Q: What does PET-OMAD-S (machine-learned potential) give for β-FeSi$_{2}$ (under 2 GPa pressure)?
A: The volume per atom is 12.0 A^3/atom.
Experimentally, FeSi2 (Cmce) at ambient pressure has a volume of 12.54 Å³/atom (diffraction).

Q: What does r2SCAN+rVV10 give for CsAuSe2 [Cmcm]?
A: The volume per atom is 40.5 A^3/atom.

Task: estimate the r2SCAN+rVV10 result for IrNiSr$_{6}$ [C2/m].
Answer: logarithmic derivative of the magnetic moment with respect to volume 3.59 and bulk modulus (K) 17.1 GPa

Q: What does r2SCAN+U+rVV10 give for HgCuTl$_{2}$Cl$_{6}$ [C2/m]?
A: The theoretical bandgap is 1.20 eV.

Q: What does B3LYP give for EuZn2P2 [P-3m1]?
A: The theoretical bandgap is 1.23 eV.

Task: estimate the r2SCAN with HSE06 band edges result for a missing P atom (VP) in PtSi$_{3}$P$_{2}$ [P1] (Wyck. 1a, frac. coords. 0.94 0.56 0.6).
Answer: unpaired electron count at charge +1 0.00, unpaired electron count at charge 0 1 and unpaired electron count at charge -1 0.00

Task: estimate the r2SCAN+rVV10 shifted to the HSE06 gap result for Cs2KPuI6 [Fm-3m].
Answer: absorption threshold for vertical transitions at α = 10 μm⁻¹ 5.36 eV, direct contribution to the absorption coefficient at 589 nm 0.00 per μm and limiting efficiency of a 0.5-micrometre-thick solar cell based on the direct absorption spectrum 0.4 %

Q: What does r2SCAN+U give for PmMo$_{3}$B$_{4}$O$_{12}$ [R32]?
A: The volume per atom is 11.2 A^3/atom.

Q: What does r2SCAN+rVV10 with HSE06 band edges give for a substitutional N impurity at the Te site (NTe) in CdCu$_{2}$GeTe$_{2}$Se$_{2}$ [C2] (defect formation energy minimized over growth conditions)?
A: The defect formation energy with E$_{F}$ halfway between the VBM and CBM is 2.70 eV.

Q: What does r2SCAN+rVV10 shifted to the HSE06 gap give for C$_{4}$H$_{4}$ClN$_{3}$ [P2$_{1}$/c]?
A: The absorption threshold for vertical transitions at α = 1 μm⁻¹ is 3.46 eV, the theoretical absorption onset relative to the band gap is 0.04 eV, the absorption threshold for vertical transitions at α = 10 μm⁻¹ is 3.89 eV, the direct contribution to the absorption coefficient at 589 nm is 0.00 per μm and the limiting efficiency of a 0.5-micrometre-thick solar cell based on the direct absorption spectrum is 1.4 %.

Task: estimate the r²SCAN result for SrRhSn2 [Cmcm].
Answer: DOS(E$_{F}$) (with SOC) 0.44 per eV per atom

Task: estimate the r²SCAN result for ZnZr$_{8}$C$_{4}$ [I4/m].
Answer: intraband plasma frequency 2.45 eV, rms electron group velocity at E$_{F}$ 2.73 ×10⁵ m/s, λ × ρ$_{0}$ 23.7 ×10⁻¹⁶ Ω m², minimum plasma frequency 2.08 eV, maximum Drude plasma frequency 3.07 eV and product of resistivity and electron mean free path along the most favourable axis 15.6 ×10⁻¹⁶ Ω m²

Task: estimate the LMBJ result for PbGe$_{2}$Cl$_{6}$ [C2/m] ([100] axis strained uniaxially by -2%).
Answer: hole effective mass (harmonic mean over directions) 3.342 mₑ

Q: What does HSE06 give for PtAs$_{2}$ [Pa$\bar{3}$]?
A: The volume per atom is 17.8 A^3/atom.
Measurements on it find a volume of 17.71 Å³/atom (diffraction).

Task: estimate the r2SCAN+rVV10 result for CdI2-type GeI$_{2}$ [P$\bar{3}$m1].
Answer: occupation n_4s per Ge atom 2.0, DOS-weighted average of E − E$_{VBM}$ over occupied Ge 4s states -6.54 eV, occupation n_4p per Ge atom 1.9, occupation n_5p per I atom 5.1 and DOS-weighted average of E − E$_{VBM}$ over occupied I 5p states -2.10 eV

Q: What does PBEsol give for Zn$_{5}$MgTe$_{6}$ [Pmm2]?
A: The static ε$_{r}$ is 10.9.

Q: What does r2SCAN+U and HSE06 give for MnVO3 [P-1]?
A: The frequency of the highest polar LO mode is 781 cm-1.

Q: What does r2SCAN+rVV10 give for C$_{15}$H$_{14}$N$_{2}$O$_{6}$ [P$\bar{1}$]?
A: The occupation n_2p per N atom is 2.6 and the DOS-weighted average of E − E$_{VBM}$ over occupied N 2p states is -6.59 eV.

Q: What does r2SCAN+U give for HfFe$_{2}$F$_{8}$ [I$\bar{4}$2m]?
A: The average volume of iron atoms by Bader partitioning is 9.6 Å3, the average volume of hafnium atoms by Bader partitioning is 9.2 Å3 and the average volume of fluorine atoms by Bader partitioning is 12.7 Å3.

Q: What does r2SCAN+rVV10 give for Tl$_{4}$S$_{3}$ [P2$_{1}$/c]?
A: The hole mass along the b-axis is 0.69 mₑ, the hole effective mass m$_{h}$* at 11° to the [10$\bar{1}$] axis is 0.92 mₑ and the hole effective mass m$_{h}$* at 13° to the [101] axis is 2.2 mₑ.

Q: What does B3LYP give for NbBr$_{5}$ [P$\bar{1}$] (geometry: r2SCAN-rVV10) (remark: it relaxed far from the starting structure)?
A: The theoretical bandgap is 2.77 eV.
When NbBr5 (phase not stated) is measured, the band gap is 2.0 eV.

Q: What does HSE06 give for Ga on Si's site next to interstitial Li in diamond cubic Si [Fd-3m]?
A: The spin magnetic moment in the 0 charge state is 0 Bohr magnetons.

Q: What does LDA give for Ca$_{2}$H$_{2}$BrI [P4mm]?
A: The static ε$_{r}$ is 8.9.

Q: What does r2SCAN+rVV10 give for amorphous Ge40As21Te39 (remark: a learned potential made the glass)?
A: The harmonic phonon specific heat at 100 K is 0.196 kJ/(kg K), the harmonic phonon specific heat at 150 K is 0.227 kJ/(kg K), the harmonic phonon specific heat at 200 K is 0.242 kJ/(kg K), the harmonic phonon specific heat at 250 K is 0.249 kJ/(kg K), the harmonic phonon specific heat at room temperature is 0.253 kJ/(kg K) and the harmonic phonon specific heat at 400 K is 0.258 kJ/(kg K).

Q: What does r2SCAN+U give for InMnNaF$_{6}$ [P4$_{2}$nm]?
A: The formation enthalpy is -2.93 eV per atom.

Q: What does r2SCAN+rVV10 give for C$_{14}$H$_{10}$N$_{4}$O$_{4}$ [P$\bar{1}$]?
A: The energy above the convex hull is 279 meV/atom, the energy of cohesion is 5.25 eV per atom and the volumetric mass density is 1.55 g/cm3.

Task: estimate the r²SCAN result for AlInBa$_{2}$O$_{5}$ [Imma].
Answer: energy above the convex hull 0.0 meV/atom, energy of cohesion 5.50 eV per atom and volumetric mass density 5.98 g/cm3

Task: estimate the r²SCAN result for BiAg$_{3}$F$_{7}$ [Cm].
Answer: elastic modulus c$_{46}$ -1.6 GPa

Q: What does HSE06 give for BiZnAsSe [R3m] (fixed ZnInAsSe cell)?
A: The min. optical phonon freq. at Γ (imag. as negative) is 30.20 cm-1.

Task: estimate the r2SCAN and r2SCAN+rVV10 result for Ga$_{2}$MgTeSe$_{3}$ [P1] (remark: signs depend on the cell's orientation).
Answer: electrooptic constant r$_{22}$ 0.28 pm/V, electrooptic constant r$_{21}$ 0.28 pm/V, electrooptic constant r$_{33}$ -0.19 pm/V, electrooptic constant r$_{12}$ 0.17 pm/V, electrooptic constant r$_{61}$ 0.12 pm/V and electrooptic constant r$_{62}$ 0.00 pm/V

Q: What does r²SCAN give for LaMgNiAl [Cmc21]?
A: The magnitude of the Mg quadrupole coupling constant is 5.22 MHz, the position of the highest-frequency peak in the magnesium NQR spectrum is 1.56 MHz, the electric field gradient V$_{zz}$ at Ni is 9.76 ×10²¹ V/m², the asymmetry parameter of the electric field gradient at Ni is 0.25, the magnitude of the Ni quadrupole coupling constant is 38.2 MHz and the position of the highest-frequency peak in the nickel NQR spectrum is 19.3 MHz.

Task: estimate the r2SCAN+U result for Fr2UF7 [C2/c].
Answer: energy above the convex hull 0.0 meV/atom and volumetric mass density 7.06 g/cm3